Calculated properties

compound, symmetry, system, theory, remark, result, lab value
BaNi2Sb4, "I4/mmm, tetragonal", -, DFT-r2SCAN, -, calculated density 6.35 g/cc; energy relative to the most stable decomposition products 183 meV atom⁻¹; cohesive energy per atom 3.42 eV per atom; density of states at the Fermi energy 0.42 per eV per atom, -
InGaAlP3, "Imm2, orthorhombic", -, DFT-PBE, -, hole eff. mass (directional harmonic avg.) 0.226 m₀, -
In5GaSe6, "Cm, monoclinic", "nanosheet, 1-layer", PET-OMAD-S+D3(BJ) (machine-learned potential), -, cleaving energy 0.49 J/m2, -
orthorhombic dicalcium stannide, -, -, r2SCAN+rVV10, -, magnetization M 0.00 μB/atom, -
ditantalum silicide, "I4/mcm, tetragonal", -, DFT-r2SCAN, -, enthalpy of formation -0.61 eV per atom, formation enthalpy = -127 kJ/mol (298 K)
Pr4Sc5Rh7O24, "P-1, triclinic", -, DFT-HSE06, 4f levels left out, calculated energy gap 2.46 eV, -
rock-salt lead telluride, "Fm-3m, cubic", uniaxial [111] strain of -1.5%, DFT-PBE, without LO-TO splitting, top zone-centre optical mode 34 1/cm, "unstrained PbTe (rocksalt, Fm-3m): highest zone-centre phonon = 25.81 cm⁻¹ (single crystal, 100 K, inelastic neutron scattering)"
Sc3AsSe2I2, "Immm, orthorhombic", -, "a calculation of effective masses (r2SCAN on HSE06+D3's structure, without spin-orbit coupling)", -, "effective hole mass m_h* along the direction of smallest mass 0.18 m₀; maximum eigenvalue of the hole effective-mass tensor 1.25 m₀; energy separation between the highest and second-highest valence bands at the VBM k-point 0.07 eV; smallest splitting between the lowest and next conduction bands near the conduction band minimum 0.15 eV; minimum VB1–VB2 splitting over states near the VBM 0.02 eV; direction-averaged effective mass of electrons or holes, whichever is heavier (r2SCAN) 0.60 m₀", -
Ta2NbN3, "R32, rhombohedral", under biaxial strain of +3.6% in the (0001) plane, AM05, -, cell volume per atom 11.3 Å³ per atom, -
Sn2CO6, "C2, monoclinic", -, DFT-PBEsol, -, minimum optical phonon frequency ω_min at the Γ point (imaginary modes negative) 75.09 1/cm, -
KAgTe2, "I4/mmm, tetragonal", -, r2SCAN+rVV10, -, enthalpy of formation -0.58 eV per atom, -
bismuth triiodide, "P-31m, trigonal", -, DFT-HSE06, -, calculated smallest direct gap 2.88 eV, "BiI3 (R-3): smallest direct gap = 1.96 eV (single crystal, spectroscopic ellipsometry)"
delafossite CuGaO2, R-3m, +1% biaxial strain in the (0001) plane, DFT-PBEsol, -, cell parameter a 3.004 Å; c-axis length 17.07 Å; calculated density 6.174 g/cc; mean distance to the closest neighbouring atom 1.883 Å; shortest O–neighbor distance in the first coordination shell 1.844 Å; distance from O to its farthest first-shell neighbor 2.002 Å, "unstrained CuGaO2 (3-layer polytype, R-3m): a = 2.97, c = 17.17 Å (powder); unstrained CuGaO2 (R-3m): density = 6.034 g/cm³ (X-ray)"
wurtzite InN, P63mc, +1% uniaxial strain along [0001], PBE+D4, -, cell volume per atom 15.8 Å³ per atom, unstrained InN (P63mc): volume = 15.39 Å³/atom (diffraction)
SrBC2Cl, "Ama2, orthorhombic", -, DFT-r2SCAN, -, incompressibility 69 GPa, -
Zr5IrC3, "P4/mmm, tetragonal", -, DFT-r2SCAN, -, enthalpy of formation -0.89 eV per atom, -
Ni3SnPbS2, "R-3m, rhombohedral", -, DFT-PBE, -, cell volume per atom 17.6 Å³ per atom, -
PtInAl, "R-3m, rhombohedral", pH: 7, "a Pourbaix diagram (r2SCAN, with tabulated energies of ions and oxides)", -, "ΔG_pbx (pH 7, 1.23 V) 3.94 eV per atom; atomic fraction lost to dissolution or gas evolution at pH 7 and 1.23 V (excluding O and H) 0.0 %; volume ratio of oxygen-containing solid products to the parent phase at pH 7 and 1.23 V 1.9", -
Ca2PBr, "R-3m, rhombohedral", in the Ca2PI lattice, DFT-PBEsol, -, "calculated direct gap E_g,dir 1.786 eV", -
IrTe2, P-3m1, no spin, DFT-r2SCAN, -, cell volume per atom 25.1 Å³ per atom, "IrTe2 (C2): volume = 23.77 Å³/atom (100 K, diffraction)"
cuprite copper(I) oxide, -, -, GW (G0W0 from LDA), -, "calculated direct gap E_g,dir 1.384 eV", band gap = 2.1 eV (298 K)
CoBe3, "P3m1, trigonal", -, DFT-r2SCAN, -, maximum local magnetic moment 1.58 μ_B; μ_0M 0.00 T; magnitude of the spin polarization at the Fermi level 0.0 %; ferromagnetic stabilization energy relative to the lowest competing magnetic order -9 meV per magnetic atom, -
ZrSiC2, "R3m, rhombohedral", -, DFT-PBE, -, hole eff. mass (directional harmonic avg.) 0.737 m₀, -
CaCdSb2, "P21/m, monoclinic", -, r2SCAN+rVV10, -, calculated density 6.04 g/cc; cohesive energy per atom 2.91 eV per atom; density of states at the Fermi energy 0.095 per eV per atom, -
W7Al, "Im-3m, cubic", -, DFT-r2SCAN, -, enthalpy of formation 0.09 eV per atom, -
ferric phosphate, "P2, monoclinic", -, DFT-r2SCAN, -, magnetization M 0.00 μB/atom, -
VIrGe, Pnma, -, DFT-r2SCAN, -, cell volume per atom 14.9 Å³ per atom, -
Zr2MoO4(PO4)2, C2/c, -, r2SCAN+U, -, calculated density 3.12 g/cc, -
Bi4SiO4(CO3)4, "I-42d, tetragonal", -, DFT-HSE06, -, cell volume per atom 17.6 Å³ per atom, -
AlWO4, "C2/m, monoclinic", -, r2SCANh, -, cell volume per atom 11.5 Å³ per atom, volume = 9.78 Å³/atom (diffraction)
silver metaborate, "P21/c, monoclinic", -, TASK, -, calculated difference between the minimum direct gap and the fundamental gap with the TASK functional 0.00 eV, -
CaRu2As2, I4/mmm, -, PBEsol with the coupling to phonons, -, electronic heat capacity coefficient γ_el 4.36 mJ/(mol K²), -